| compound | space group | system | experiment | functional | result |
|---|---|---|---|---|---|
| Nb2W6Mo3(100) slab | C2/m, no. 12 | 14.2 Å thick | - | r2SCAN | ⟨d_NN⟩ 2.644 Å; distance between the top and bottom atomic planes of the slab 12.68 Å; minimum interatomic distance 2.517 Å |
| Ag | Fm-3m | +3% biaxial strain in the (111) plane | unstrained Ag (Fm-3m): volume = 17.05 Å³/atom (293 K, diffraction) | PET-MAD-S 1.6 (machine-learned potential) | mean atomic volume 18 Å^3/atom |
| MgVO3 | Cmcm, no. 63 | u: 9.0, double counting: following, kelvin: 600 | - | r2SCAN+DMFT at 600 K with U = 9 eV | spectral weight on magnetic ions normalised to the total at the poorer edge of the DMFT energy gap, assigned 0 if there is no gap or a broad band sets it 80 % |
| Sc6SnTe5 | C2/m, no. 12 | - | - | r2SCAN+rVV10 | per-atom electron population of the occupied Sc(3d) states 1.9; occupied Sc 3d band centre relative to E_F -2.76 eV; per-atom electron population of the occupied Sn(5s) states 1.4; occupied Sn 5s band centre relative to E_F -8.04 eV; per-atom electron population of the occupied Sn(5p) states 3.4; occupied Sn 5p band centre relative to E_F -2.35 eV |
| YMgRhAu | F-43m, no. 216 | - | - | r2SCAN | N(E_F) 0.58 per eV per atom |
| C24H28B2N16O2Sr | P-1, no. 2 | - | - | r2SCAN+rVV10 | stiffness matrix element C24 0.7 GPa; stiffness matrix element C25 2.2 GPa; stiffness matrix element C26 -1.4 GPa; stiffness matrix element C34 -4.2 GPa; stiffness matrix element C35 4.1 GPa; stiffness matrix element C36 -1.5 GPa |
| Rb2SiS3 | C2/m, no. 12 | - | - | r2SCAN+rVV10 | mean phonon frequency ⟨ω⟩ for Rb atoms 72 1/cm; mean phonon frequency ⟨ω⟩ for Si atoms 388 1/cm; mean phonon frequency ⟨ω⟩ for S atoms 224 1/cm |
| LiBaYO3 | Cmcm, no. 63 | - | - | r2SCAN | mean atomic volume 15 Å^3/atom |